First-principles data

C12H8I4N2O2Ru (P-1, #2) | r2SCAN+rVV10 | mean Bader charge (N) -1.31 e | mean Bader charge (H) 0.09 e | mean Bader charge (Ru) 0.97 e | mean Bader charge (C) 0.34 e | mean Bader charge (O) -1.19 e | mean Bader charge (I) -0.20 e
gallium molybdenum oxide GaMoO3 (P6_3/mmc, #194) | r2SCAN+U | computed least direct gap 2.31 eV
Ni14IrPt (Amm2) | DFT (r2SCAN) | magnetic moment 0.69 μB/atom
melt-quenched amorphous hafnium silicon zirconium oxide (Si/(Hf+Si+Zr) = 0.38, Zr/(Hf+Si+Zr) = 0.23) | r2SCAN+rVV10 (remark: a learned potential made the glass) | density 5.688 g/cm³ | Young's modulus 105.261 GPa | mean coordination of the cations 5.355 | mean bond length 1.970 Å | formation energy -3.383 eV/atom
CH7N7O4 (Pc, #7) | hybrid DFT (HSE06) | computed least direct gap 3.74 eV | computed band gap with spin-orbit coupling 3.66 eV
baddeleyite-type titanium dioxide | DFT (r2SCAN) | volume 9.7 Å³/atom [observed: volume = 8.68 Å³/atom (diffraction)]
Ga5SnSb3Te (P1, #1) | r2SCAN+rVV10 | bulk modulus 52 GPa
h-zirconium ruthenium phosphide | DFT (r2SCAN) | highest phonon frequency 373 cm-1 | mean phonon frequency 214 cm-1 | Debye temperature of the mean phonon frequency 411 K | widest phonon gap 30 cm-1 | zero point energy 39.8 meV/atom | isochoric specific heat at 298 K 0.303 J/(g K) [observed: Debye temperature = 345 K (calorimetric, low-temperature specific heat)]
silver copper oxide AgCuO2 (C2/m, #12) | DFT (r2SCAN) | wavelength (dip in reflectance) 570 nm | reflectance (dip in reflectance) 29 %
intermetallic CaLaIrGa (Amm2, #38) | DFT (r2SCAN) | mean Bader basin volume (Ca) 15.2 Å³ | mean Bader basin volume (La) 24.1 Å³ | mean Bader basin volume (Ir) 32.5 Å³ | mean Bader basin volume (Ga) 27.6 Å³
VO2 (C2), (010) surface | DFT (r2SCAN) | work function 4.97 eV [observed: VO2 (P21/c): work function = 4.81 eV]
intermetallic CsSrBi (P4/nmm, #129), P = 3 GPa | DFT-PBEsol | computed band gap 1.08 eV
SrVTeO6 (P-31c, #163) | r2SCAN and HSE06 | static dielectric constant 11.9
Y2AgTe (Cmcm) | r2SCAN+rVV10 | states at Fermi level with spin-orbit coupling 0.57 per eV per atom
intermetallic V5Pd7 (110) surface (C2/m, #12), 10.3 Å thick | optPBE-vdW | density of states within about 0.2 eV of the Fermi level 1.065 states/eV per atom
titanium tin oxide TiSn7O16 (Immm, #71), point defect V_Sn, 4i site, fractional coordinates 0, 0, 0.25, growth regime where this defect forms most readily | r2SCAN with HSE06 band edges | formation energy with Fermi level in mid gap 8.20 eV